Computed values

Calculations on BiAgFr₂Br₆ (space group Fm3̄m) with r2SCAN+rVV10 yield a calculated lowest direct bandgap of 2.68 eV, a calculated E_g^SOC of 1.33 eV and a calculated smallest direct gap including spin–orbit coupling (SOC) of 1.93 eV.
With DFT-HSE06, we obtain for RaAl2As2O7 (space group R32) a calculated lowest direct bandgap of 5.78 eV, a calculated E_g^SOC of 5.73 eV and a calculated smallest direct gap including spin–orbit coupling (SOC) of 5.77 eV.
With DFT-HSE06, we obtain for TiLaSrN₃ (space group P4/nmm) a calculated lowest direct bandgap of 1.49 eV.
Calculations on OsTiSr₄O₈ (space group Cmmm) with DFT-HSE06 yield a calculated lowest direct bandgap of 1.08 eV.
Calculations on SrAs (space group P-62m) with DFT-HSE06 yield a calculated lowest direct bandgap of 1.52 eV.
Calculations on InSmBa₂Se₅ (space group Cmc2₁) (r2SCAN+rVV10 optimized structure) with DFT-HSE06 (remark: 4f levels left out) yield a calculated lowest direct bandgap of 1.97 eV.
Calculations on SrEuCN₂Cl₂ (space group Cm) with DFT-HSE06 yield a calculated lowest direct bandgap of 3.31 eV.
With r2SCAN+rVV10, we obtain for TaKH₂Cl₈ (space group P1̄) a calculated lowest direct bandgap of 3.24 eV and a calculated E_g^SOC of 3.11 eV.
Calculations on Sr2CoMoO6 (space group Fm-3m) with DFT-HSE06 yield a calculated lowest direct bandgap of 2.49 eV.
With DFT-HSE06, we obtain for Al₆La₄O₁₅ (space group C2/c) a calculated lowest direct bandgap of 6.14 eV, a calculated E_g^SOC of 6.11 eV, a mass per unit volume of 4.69 g/cm³ and a decomposition energy (negative if stable) of 93 meV per atom.
With DFT-HSE06, we obtain for BaZnBe2O4 (space group P-62c) a calculated lowest direct bandgap of 4.38 eV and a calculated E_g^SOC of 4.37 eV.
With DFT-HSE06, we obtain for C₅H₉N₂O₄P (space group P2₁) a calculated lowest direct bandgap of 4.10 eV and a calculated E_g^SOC of 4.08 eV.
With GW (G0W0@r2SCAN), we obtain for AgAsSe₃F₆ (space group C2/m) a calculated lowest direct bandgap of 3.55 eV, a quasi-particle pole strength at the valence band top of 0.78, a quasiparticle weight at the conduction band minimum of 0.79, a calculated E_g^SOC of 3.50 eV and a calculated smallest direct gap including spin–orbit coupling (SOC) of 3.53 eV.
With DFT-r2SCAN, we obtain for Zn2NpO2(PO4)2 (space group C2/m) a calculated lowest direct bandgap of 1.63 eV and a calculated E_g^SOC of 1.32 eV.
With r2SCAN+rVV10, we obtain for AlBa₃Se₄Cl (space group Pnma) a calculated lowest direct bandgap of 3.37 eV.
Calculations on Sr₃GeO₆ (space group Cmc2₁) with DFT-HSE06 yield a calculated lowest direct bandgap of 4.58 eV and a calculated E_g^SOC of 4.58 eV.
Calculations on UCd₃O₆ (space group R3̄) with DFT-HSE06 yield a calculated lowest direct bandgap of 3.64 eV, a calculated E_g^SOC of 3.41 eV and a calculated smallest direct gap including spin–orbit coupling (SOC) of 3.41 eV.
With DFT-HSE06, we obtain for InK₂RbCl₆ (space group R3) a calculated lowest direct bandgap of 5.41 eV and a calculated E_g^SOC of 5.31 eV.
Calculations on PdC₁₀N₂H₁₀Cl₆ (space group P1̄) with DFT-HSE06 yield a calculated lowest direct bandgap of 3.48 eV and a calculated E_g^SOC of 3.36 eV.
With DFT-HSE06, we obtain for PuHgAc₂O₈ (space group P2/m) a calculated lowest direct bandgap of 1.76 eV.
In the lab, TlS (I4/mcm) shows a band gap of 0.96 eV (single crystal, thermal gap from intrinsic conductivity normal to the cleavage plane). In the lab, TlS (TlS II, α-NaFeO2 type, R-3m) shows an optical gap of 1.0 eV (298 K, metastable high-pressure phase, measured at ambient pressure; approximate, ±0.1 eV, optical absorption). With DFT-HSE06, we obtain for tetragonal thallium monosulfide (space group I4/mcm) a calculated lowest direct bandgap of 1.48 eV, a calculated E_g^SOC of 1.04 eV and a calculated smallest direct gap including spin–orbit coupling (SOC) of 1.24 eV.
Calculations on Zn2OS (space group I-42d) with DFT-HSE06 yield a calculated lowest direct bandgap of 2.56 eV.
Calculations on Sn₂B₂O₅ (space group P1) with DFT-r2SCAN yield a calculated lowest direct bandgap of 2.64 eV and a calculated E_g^SOC of 2.60 eV.
Calculations on C₁₁H₉F₂N₃O₂ (space group P2₁) with DFT-HSE06 yield a calculated lowest direct bandgap of 5.14 eV and a calculated E_g^SOC of 5.14 eV.
Calculations on CsVCl14 (space group C2) with DFT-HSE06 yield a calculated lowest direct bandgap of 0.99 eV.
In experiments on NaAsS2 (P21/c), the band gap is 2.23 eV. With DFT-HSE06, we obtain for NaAsS₂ (space group P2₁/c) a calculated lowest direct bandgap of 2.02 eV and a calculated E_g^SOC of 2.02 eV.
With DFT-HSE06, we obtain for caesium hexafluorogermanate (space group Fm3̄m) a calculated lowest direct bandgap of 8.75 eV and a calculated E_g^SOC of 8.74 eV.
Calculations on Zn₂SrAsP (space group P2/m) with DFT-r2SCAN yield a calculated lowest direct bandgap of 0.98 eV.
Calculations on ReK₂Br₄F₂ (space group C2/m) with DFT-HSE06 yield a calculated lowest direct bandgap of 2.73 eV.
With DFT-r2SCAN, we obtain for Fr₂Zn₅(HPO₄)₆·4H₂O (space group P1̄) a calculated lowest direct bandgap of 5.05 eV, a calculated E_g^SOC of 4.99 eV and a calculated smallest direct gap including spin–orbit coupling (SOC) of 5.05 eV.
With DFT-HSE06, we obtain for AlZnF₅ (space group C2/c) a calculated lowest direct bandgap of 8.09 eV and a calculated E_g^SOC of 8.01 eV.
With DFT-HSE06, we obtain for TlInP2Se6 (space group P-1) (remark: it relaxed far from the starting structure) a calculated lowest direct bandgap of 2.51 eV.